Crystal; Space group; Case; Theory; Remark; Result; experiment
orthorhombic Rb2Rh3S4; Fmmm, no. 69; -; r2SCAN shifted to the HSE06 gap; -; "computed E_onset − E_g 0.62 eV; absorption threshold for vertical transitions at α = 10 μm⁻¹ 2.44 eV; direct absorption coefficient at 589 nm 2.4 per μm; maximum theoretical PV efficiency for a 0.5-micrometer-thick absorber (direct absorption only) 13.5 %"; -
HgCd3InTe5I; R3c; -; HSE06; -; formation enthalpy -0.44 eV/atom; -
tetragonal LaBi2O4Cl; P4/mmm, no. 123; (001) in-plane biaxial strain of +1%; vdW-DF-C09; -; computed band gap 0.99 eV; unstrained LaBi2O4Cl (P21/c): band gap = 2.79 eV (powder, optical absorption edge)
triclinic V13Mn2; P-1, no. 2; -; r2SCAN; -; magnetic moment at the Mn site -0.86 μB; -
rhombohedral Ca2EuIrO6; R-3, no. 148; -; r2SCAN; -; "Ir–O nearest-neighbor distance 1.96 angstrom; Eu–O nearest-neighbor distance 2.30 angstrom; Ca–O nearest-neighbor distance 2.33 angstrom"; -
Ti3In2; -; (10-11) thin film, slab thickness ca. 8 Å, Miller indices {411} referred to the underlying cubic lattice; HSE06; -; magnetic moment per atom 0.72 μB/atom; -
monoclinic CaCu5RuV6O23; P21, no. 4; -; r2SCAN+U+rVV10; -; magnetic moment per atom 0.00 μB/atom; -
orthorhombic Y2MnCo2; Immm, no. 71; -; LDA; -; magnetic moment per atom 0.49 μB/atom; -
cubic NbRhCu4; F-43m, no. 216; P = 9 GPa; r2SCAN; -; "length of lattice vector a 6.634 angstrom; ρ 10.24 g/cm³; mean nearest-neighbor separation 2.475 angstrom; min. Rh–1NN distance 2.749 angstrom; maximum distance from Rh to its first-shell neighbors 2.873 angstrom; volume change -3.903 %"; -
rhombohedral CuIn2S3Cl; R-3m, no. 166; -; r2SCAN shifted to the HSE06 gap; -; "ordinary refractive index at 589 nm 2.78; index of refraction for c-polarized light (589 nm) 2.60"; -
bixbyite In2O3; -; point defect Fe_In, at (0, 0, 0), Wyckoff 8a; HSE06; further charges may be stable; "double donor level (2+/+) above E_v 0.30 eV; double donor level (2+/+) below E_c 2.30 eV; donor level (+/0) above E_v 0.57 eV; donor ionization energy (+/0) 2.02 eV"; -
monoclinic Ca2RhF8; C2/m, no. 12; -; r2SCAN; -; conduction-band effective mass 11.00 m_0; -
tetragonal CdSiN2; I-42d, no. 122; P = 15 GPa; r2SCAN; -; low-frequency dielectric constant 9.8; -
monoclinic ZrPtGe4; P2/m, no. 10; -; PBEsol; -; formation enthalpy -0.17 eV/atom; -
rhombohedral Sr2CuZn6Al; R-3m, no. 166; -; r2SCAN; -; "Cu–Zn nearest-neighbor distance 2.35 angstrom; Zn–Al nearest-neighbor distance 2.58 angstrom; Sr–Zn nearest-neighbor distance 3.31 angstrom"; -
cadmium(0001)–1L-MoTe2 interface; -; -; r2SCAN+rVV10; -; "unrelaxed work of adhesion 0.468 J/m2; out-of-plane spacing between the 2D layer and the electrode 3.41 angstrom; work function Φ of the contact 3.89 eV; vacuum level change (sheet-covered minus bare surface) 0.166 eV"; -
tetragonal MgTi2Zn; P4mm, no. 99; -; r2SCAN+SOC; -; volume 17.3 Å3/atom; -
TiO2; -; Zr migration by the vacancy mechanism, rutile, on Ti's site, paired with a vacancy of Ti, charge -4; RPA+ on r2SCAN's orbitals; this method missed its lab check; energy barrier to migration along [0 0 1] 2.17 eV; -
amarantite (Fe2O(SO4)2·7H2O); -; -; r2SCAN+U+rVV10 shifted to the HSE06 gap; -; "refractive index n (λ → ∞) 1.61; optical dielectric constant 2.60; RI at 589 nm 1.64; long-wavelength Δn 0.072; birefringence (λ = 589 nm) 0.085; constringence 28"; refractive index = 1.621 (amarantite, at 589 nm, greatest principal value)
Cs3KCd2F9; P-3m1; -; r2SCAN; -; "modulus of rigidity (G) 19.0 GPa; Young modulus 49.8 GPa; Poisson coefficient 0.31; ρ 4.81 g/cm³; B 43.9 GPa; universal elastic anisotropy index 0.43"; -
Sr2SnO4; Pbam; -; HSE06; -; "optical dielectric constant 3.53; index of refraction (n) 1.88; birefringence 0.065; below-bandgap Fresnel reflectance 0.093; clamped-ion polarisability 11.3 Å³ per formula unit"; -
monoclinic Ca2Y3Te6; C2/m, no. 12; -; r2SCAN+rVV10; -; "absorption cross section per unit volume of a small sphere in water from 400 to 700 nm 5.1 μm²/μm³; absorption cross section per unit volume of a small sphere in water from 700 to 1350 nm 2.1 μm²/μm³"; -
β-Hg(IO3)2; -; hole transport; r2SCAN with spin–orbit coupling; -; "Seebeck coefficient at room temperature and a carrier concentration of 1e+18 cm⁻³ 594 μV K⁻¹; Seebeck coefficient at room temperature and a carrier concentration of 1e+19 cm⁻³ 396 μV K⁻¹; Seebeck coefficient at room temperature and a carrier concentration of 1e+20 cm⁻³ 205 μV K⁻¹; Seebeck coefficient at room temperature and a carrier concentration of 1e+21 cm⁻³ 55 μV K⁻¹"; -
monoclinic ZnWSe4; P2/c, no. 13; -; PBEsol; -; formation enthalpy -0.19 eV/atom; -